| Compound | Symmetry | Case | measured | Functional | Remark | Result |
|---|---|---|---|---|---|---|
| Sc3MoN4 | P2/c | neutral missing Mo atom (V_{Mo}), supercell size: 32 atoms, reference: pure elements | - | PET-MAD-S 1.6 (machine-learned potential) | - | defect formation enthalpy ΔHf 2.57 eV |
| anatase TiO2 | I41/amd | Y on Ti's site next to a vacancy of O | - | HSE06 | - | binding energy Eb (Y_{Ti} (q = 0) + V_{O} (q = +2) -> (Y_{Ti}–V_{O}) (q = +2), energy cost of separating the pair) -0.08 eV |
| CaO(100)/CaSe(100) interface | - | - | - | r2SCAN+rVV10 with HSE06 band edges | - | valence band lineup (CaO measured from CaSe) -0.808 eV; conduction band lineup (CaO measured from CaSe) 1.66 eV |
| 2D heterostructure SnS/MoTe2 | - | - | - | r2SCAN+rVV10 with HSE06 band edges | this method failed a lab check: barrier for holes | valence band lineup (MoTe2 measured from SnS) 0.0172 eV |
| Y4Pd3Pt | Pmm2 | - | - | r2SCAN | - | ρ × λ (worst axis) 29.4 ×10⁻¹⁶ Ω m² |
| TaCoTe2 | P21/c | - | - | PBEsol+DMFT | - | largest long-lived d-shell local moment in the paramagnetic state 0.218 μ_B; instantaneous d-shell moment (maximum over sites) 1.417 μ_B; quasiparticle mass enhancement 1.279 |
| CsSr2PuCl8 | Pmmm | - | - | r2SCAN+rVV10 | - | volume per atom 29.6 A^3/atom |
| RbCd(CO3)F | P-6m2 | - | optical gap = 5.05 eV (powder, diffuse reflectance) | r2SCAN | - | r2SCAN band gap without spin-orbit coupling 2.43 eV |